{"formula": "BaGeTeO₆", "sg": "P-6c2", "xc": "SevenNet-l3i5 (machine-learned potential)", "incompressibility [GPa]": 90}
{"formula": "NpLa₂Tl₃Te₆", "sg": "C2/m", "xc": "r2SCAN+rVV10", "net spin moment [μB/atom]": 0.00}
{"formula": "2H-TaS₂", "sg": "P6₃/mmc", "xc": "r2SCAN+rVV10", "E_exf per unit area [meV/Å^2]": 22.5, "exfoliation energy without dispersion correction [meV/Å^2]": 4.27}
{"formula": "hexagonal MoS₂(0001)/hexagonal AgAlO₂(10-10) heterojunction", "xc": "r2SCAN+rVV10 with HSE06 band edges", "VBO (MoS₂ relative to AgAlO₂) [eV]": 0.86, "CBO (MoS₂ relative to AgAlO₂) [eV]": -0.57}
{"formula": "B20 NiSi", "case": "Ga_Si, 6.25% Ga", "xc": "LAK", "electronic density of states near the Fermi level (within about 0.4 eV) [states/eV per atom]": 0.304}
{"formula": "LaCsSTe", "sg": "R3m", "xc": "GGA-PBEsol", "remark": "without LO-TO splitting", "highest optical phonon frequency at Γ [1/cm]": 198}
{"formula": "FeTaB", "sg": "P-62m", "xc": "r²SCAN", "total spin mag. moment incl. SO coupling [μB per formula unit]": 0.34}
{"formula": "Cs3Eu(AsO4)2", "sg": "P21/m", "xc": "r²SCAN", "E_VBM − E_VBM(opposite spin) [eV]": 0.26, "energy of the other spin channel's band edge above the conduction band minimum [eV]": 3.84}
{"formula": "C₈H₁₄N₄O₄S₂Zn", "sg": "C2/c", "xc": "r2SCAN+rVV10", "calculated smallest valence-to-conduction band separation at the same k-point [eV]": 2.85}
{"formula": "GaNa₃B₄O₉", "sg": "P2₁/m", "xc": "r2SCAN shifted to the HSE06 gap", "index of refraction at 33° to the a-axis for a wavelength of 589 nm": 1.55, "refractive index at 589 nm for light polarized along b": 1.57, "index of refraction at 589 nm for light polarized 24° from the c-axis": 1.60}
{"formula": "AuAgF₅", "sg": "C2/c", "xc": "r2SCAN+rVV10", "E_hull [meV/atom]": 37, "atomisation energy per atom [eV per atom]": 2.87, "ρ [g/cm³]": 7.15, "energy of formation including the spin-orbit interaction [eV per atom]": -1.253}
{"formula": "CuAl2-type FeGe₂", "case": "-2.4% uniaxial strain along [001]", "xc": "PET-OMat-S (machine-learned potential)", "remark": "without LO-TO splitting", "highest optical phonon frequency at Γ [1/cm]": 311}
{"formula": "Pt₃Rh₃V₂", "sg": "Pm", "xc": "r²SCAN", "C44 [GPa]": 85.8, "C55 [GPa]": 119, "C66 [GPa]": 88.8, "C15 [GPa]": 1.9, "C25 [GPa]": -1.7, "C35 [GPa]": -3.4}
{"formula": "Ir₃Ta₂MgSb₃", "sg": "Cc", "xc": "r²SCAN", "r2SCAN-calculated gap in the absence of spin-orbit effects [eV]": 1.08}
{"formula": "Na2GeO3", "sg": "Cmc21", "case": "electrons", "xc": "HSE06 + SOC", "S (300 K, doping 1e+18 cm⁻³) [μV/K]": -387, "S (300 K, doping 1e+19 cm⁻³) [μV/K]": -197, "S (300 K, doping 1e+20 cm⁻³) [μV/K]": -60}
{"formula": "Sn₄Ag₃CuSr₂", "sg": "P-4m2", "xc": "r²SCAN", "wavelength at the reflectance minimum [nm]": 520, "reflectance at the dip [%]": 33}
{"formula": "MgNaF₃", "sg": "Pnma", "xc": "r2SCAN+rVV10", "atomic volume [Å³ per atom]": 11.0, "experimental value": "volume 11.16 Å³/atom (75 K, diffraction)"}
{"formula": "RhBi₃O₇", "sg": "C222₁", "xc": "r²SCAN", "shortest Rh–O bond length [angstrom]": 1.98, "shortest Bi–O bond length [angstrom]": 2.23}
{"formula": "CoFe₃Si₄(11-20)", "sg": "R3", "case": "terminated by Si over FeSi", "xc": "r²SCAN", "electron work function [eV]": 5.03}
{"formula": "PbHgS₂", "sg": "P-4m2", "xc": "HSE", "calculated minimum direct band gap [eV]": 1.645}
{"formula": "VNiTe₄", "sg": "P2/m", "xc": "r2SCAN+rVV10", "largest sphere-integrated spin magnetic moment [μ_B]": 1.81}
{"formula": "GaSH", "sg": "P-6m2", "xc": "WC", "electronic density of states near the Fermi level (within about 0.2 eV) [states/eV per atom]": 0.319, "average Fermi velocity [10⁵ m/s]": 6.928}
{"formula": "SrLaAl4", "sg": "F-43m", "xc": "r²SCAN", "unscreened free-carrier plasma energy ħω_p [eV]": 3.89, "lowest bulk plasmon energy [eV]": 12.76, "plasmonic quality factor −ε_1/ε_2 at 633 nm": 0.23, "solar absorptance of an opaque sample [%]": 37, "visible light transmission (VLT) through a 10 nm film [%]": 19, "mean interband ε″ (800–2500 nm)": 47}
{"formula": "Pd₉Ca₃B₂As", "sg": "P-3m1", "xc": "r²SCAN", "Ca-3d N(E_F) per eV per Ca atom": 0.099, "Pd-4d N(E_F) per eV per Pd atom": 0.095, "B-2p N(E_F) per eV per B atom": 0.23, "As-4s N(E_F) per eV per As atom": 0.011, "As-4p N(E_F) per eV per As atom": 0.17}